DFT results

| Compound | Symmetry | Theory | Result | experiment |
|---|---|---|---|---|
| Ti3IrN | I4/mcm | PBE | total magnetic moment per atom 0.0 μ_B/atom | - |
| delafossite copper gallium oxide | R-3m | PBEsol | c33 497.2 GPa; c44 30.25 GPa; Poisson's ratio (Hill) 0.335; longitudinal sound velocity v_l (polycrystalline) 6.305 km s⁻¹; polycrystalline shear wave velocity 3.138 km s⁻¹; Debye characteristic temperature from elastic data 472.2 K | - |
| Ba2YInTe5 | Cmc21 | HSE06 | computed smallest valence-to-conduction band separation at the same k-point 1.40 eV | band gap 1.36 eV (powder, diffuse reflectance) |
| PdPtS2 | Pmmm | r2SCAN+rVV10 | volumetric mass density 8.19 g/cm3; decomposition energy ΔE_d (compound minus competing phases) 12 meV atom⁻¹; cohesive energy 4.66 eV per atom | - |
| CdZnBr4 | C2/m | PBE+D3(BJ) | cell volume per atom 27 Å3/atom | - |
| BaPd3O6 | C2/m | r2SCAN+rVV10 | formation enthalpy -1.0 eV per atom | - |
| CsBiF6 | Fm-3m | r2SCAN | volumetric mass density 3.04 g/cm3; decomposition energy ΔE_d (compound minus competing phases) 38 meV atom⁻¹; cohesive energy 3.40 eV per atom | - |
| CsCl-type cesium iodide | Pm-3m | LAK | computed band gap E_g 4.5 eV | band gap 6.1 eV (CsCl type, mostly low-temperature values) |
| Hf2ON2 | Iba2 | r2SCAN | volumetric mass density 10.48 g/cm3; decomposition energy ΔE_d (compound minus competing phases) -19 meV atom⁻¹ | - |
| NaAlS2 | C2/c | r2SCAN+rVV10 | lowest optical phonon frequency ω_opt(Γ) -27 cm⁻¹; maximum phonon frequency ω_max at Γ (with NAC) 532 cm⁻¹ | - |
| CuFeSeS | C222 | r2SCAN | formation enthalpy -0.4 eV per atom | - |
| Ni2GaO4 | Imma | r2SCAN+U | volumetric mass density 5.92 g/cm3; DOS at E_F 0.259 per eV per atom | - |